{"compound": "LiOH (anhydrous lithium hydroxide)", "space_group": "P4/nmm", "method": "DFT-HSE06", "calculated band gap [eV]": 5.9}
{"compound": "ZrGeTe3Se", "space_group": "Pmn21", "method": "DFT-HSE06", "calculated band gap [eV]": 1.2}
{"compound": "ZrMoGe", "space_group": "I4/mmm", "method": "DFT-r2SCAN", "calculated band gap [eV]": 0.0}
{"compound": "HfGa2", "space_group": "I41/amd", "method": "DFT-r2SCAN", "calculated band gap [eV]": 0.0}
{"compound": "HgSc2O4", "space_group": "Fd-3m", "method": "DFT-HSE06", "calculated band gap [eV]": 3.0}
{"compound": "Tl2Ac2CdSe5", "space_group": "P3m1", "method": "DFT-HSE06", "calculated band gap [eV]": 1.8}
{"compound": "Sb2S3 (antimony(III) sulfide)", "space_group": "C2/m", "method": "HSE03", "calculated band gap [eV]": 1.2, "expt.": "Sb2S3 (Pnma): band gap = 1.78 eV (direct)"}
{"compound": "CsTlSn2Te6", "space_group": "P1", "method": "HSEsol", "calculated band gap [eV]": 1.5}
{"compound": "Föppl-structure dilithium peroxide", "system": "at 3 GPa", "method": "GW (G0W0 from PBE)", "calculated band gap [eV]": 5.4, "expt.": "LiO (P63/mmc) at ambient pressure: optical gap = 3.0 eV (powder, 295 K, UV/Vis diffuse reflectance)"}
{"compound": "K5Br7", "space_group": "C2/m", "method": "DFT-HSE06", "calculated band gap [eV]": 3.2}
{"compound": "SbAsS3", "space_group": "P21/c", "method": "DFT-HSE06", "calculated band gap [eV]": 2.4, "expt.": "SbAsS3 (amorphous): optical gap = 1.93 eV (film, 298 K, indirect allowed Tauc fit, as-prepared, optical transmission)"}
{"compound": "wurtz-stannite AgCd2GaSe4", "space_group": "Pmn21", "method": "DFT-HSE06", "calculated band gap [eV]": 1.5, "expt.": "band gap = 1.7 eV (293 K, optical absorption edge)"}
{"compound": "chalcopyrite lithium gallium ditelluride", "method": "DFT-HSE06", "calculated band gap [eV]": 2.5, "expt.": "band gap = 2.31 eV (chalcopyrite)"}
{"compound": "hexagonal palladium monotelluride", "method": "DFT-PBE", "calculated band gap [eV]": 0.0, "expt.": "band gap = 0 eV (a metal, no gap)"}
{"compound": "Sr4Al5", "space_group": "P-3m1", "method": "DFT-r2SCAN", "calculated band gap [eV]": 0.0}
{"compound": "ordered Cs0.4K1.6UO4", "space_group": "I4/mmm", "method": "DFT-HSE06", "calculated band gap [eV]": 3.5}